Computed values

Q: What does PBEsol give for Pb1 Se1 Ti1 (space group P4/nmm, No. 129)?
A: The calculated VBM–CBM gap is 0.00 eV.

Task: estimate the r2SCAN result for Ag1 Ta1 Zn2 (space group P4mm, No. 99) (same cell size and shape as TaCuZn2).
Answer: calculated VBM–CBM gap 0.00 eV

Q: What does BLYP+SOC give for CoCu2 (space group P-3m1)?
A: The calculated VBM–CBM gap is 0.00 eV.

Task: estimate the r2SCAN result for Ce2 Ni3 Si5 (space group Ibam, No. 72).
Answer: calculated VBM–CBM gap 0.00 eV
Measurements on Ce2 Ni3 Si5 (Ibam) find a band gap of 0 eV (a metal, no gap).

Q: What does HSE06 give for Ce1 Ni1 Rb1 Se3 (space group Cmcm, No. 63)?
A: The calculated VBM–CBM gap is 1.18 eV.

Task: estimate the PBEsol result for L10 TiIr.
Answer: calculated VBM–CBM gap 0.00 eV
When TiIr (phase not stated) is measured, the band gap is 0 eV (a metal, no gap).

Q: What does r2SCAN+D4 give for In5Al2P4As3 (space group R3m) (+1.6% biaxial strain in the (0001) plane)?
A: The calculated VBM–CBM gap is 0.97 eV.

Q: What does r2SCAN give for Ge1 Na2 S5 Zr1 (space group Cmc21, No. 36)?
A: The calculated VBM–CBM gap is 1.33 eV.

Q: What does HSE06 give for Tl2TaCl4F2 (space group C2/m)?
A: The calculated VBM–CBM gap is 2.16 eV.

Task: estimate the HSE06+D3 result for C1 O2 (space group P42/mnm, No. 136).
Answer: calculated VBM–CBM gap 8.32 eV

Q: What does HSE06 give for Cl11 Nb3 Rb1 V1 (space group Pnma, No. 62)?
A: The calculated VBM–CBM gap is 1.27 eV.

Q: What does HSE06 give for ordered Mg0.75Zn0.25Se0.5Te0.5 (space group Pmm2, No. 25)?
A: The calculated VBM–CBM gap is 2.47 eV.

Task: estimate the HSE06 result for Ca1 O6 Rh1 Sr3 (space group R-3c, No. 167).
Answer: calculated VBM–CBM gap 1.51 eV

Q: What does PBEsol give for ScIn2S4Br (space group C2/m) (remark: doubtful: the gap is so narrow that the bands may be crossed or inverted)?
A: The calculated VBM–CBM gap is 0.14 eV.

Q: What does HSE06 give for CaAg3O(PO4)3 (space group P21/m)?
A: The calculated VBM–CBM gap is 0.55 eV.

Q: What does HSE06 give for Cu1 O4 Ru1 (space group Pnc2, No. 30)?
A: The calculated VBM–CBM gap is 1.14 eV.

Q: What does HSE06 give for Cr1 Cu1 In1 S4 (space group Imma, No. 74)?
A: The calculated VBM–CBM gap is 0.00 eV.

Q: What does HSE06 give for ordered Rb0.5Li0.5AgSe (space group C2/m, No. 12)?
A: The calculated VBM–CBM gap is 2.91 eV.

Task: estimate the r2SCAN result for Ag5 Lu1 Ra2 S6 (space group C2/m, No. 12).
Answer: calculated VBM–CBM gap 1.66 eV

Q: What does r2SCAN+D3(BJ) give for C2H4S2 (space group Pna21) (at 1.5 GPa)?
A: The calculated VBM–CBM gap is 2.01 eV.

Task: estimate the LDA result for wurtzite InN (space group P63mc, No. 186) (-2.4% strain applied along the [11-20] axis).
Answer: calculated VBM–CBM gap 0.00 eV
In experiments on unstrained InN (P63mc), the band gap is 0.7 eV (photoluminescence).

Task: estimate the HSE06 result for Cl1 I1 Y1 (space group C2/m, No. 12).
Answer: calculated VBM–CBM gap 1.03 eV

Q: What does r2SCAN give for Ag2ScZr2S6 (space group P-31m)?
A: The calculated VBM–CBM gap is 0.00 eV.

Task: estimate the optB88-vdW result for ordered In0.25Ga0.25Al0.5Sb0.5As0.5 (space group Cm, No. 8).
Answer: calculated VBM–CBM gap 0.00 eV

Q: What does HSE06 give for Ge3 S1 Se2 Y6 (space group C2/m, No. 12) ((001) in-plane biaxial strain of +1.5%)?
A: The calculated VBM–CBM gap is 0.00 eV.

Task: estimate the HISS result for K2CaCdBi2 (space group P-4m2).
Answer: calculated VBM–CBM gap 0.80 eV

Task: estimate the HISS result for Pt2 S2 Se4 Zr1 (space group P3m1, No. 156) (sheared by +4.5% between the [11-20] and [1-100] axes) (remark: doubtful).
Answer: calculated VBM–CBM gap 0.22 eV

Task: estimate the HSE06 result for the (110) surface of Ca2PdIn (space group P4/mmm) (5.0 Å film).
Answer: calculated VBM–CBM gap 0.00 eV

Q: What does HSE06 give for F3 In1 (space group Pm-3m, No. 221)?
A: The calculated VBM–CBM gap is 6.14 eV.
Experiment gives F3 In1 (R-3c) a band gap of 8.2 eV.

Task: estimate the HSE06 result for TlSbCl6 (space group C2/c).
Answer: calculated VBM–CBM gap 3.41 eV

Task: estimate the HSE06 result for Al3 Mg2 S8 V1 (space group R-3m, No. 166).
Answer: calculated VBM–CBM gap 2.38 eV

Q: What does HSE06 give for WAl2C2 (space group P-6m2)?
A: The calculated VBM–CBM gap is 0.00 eV.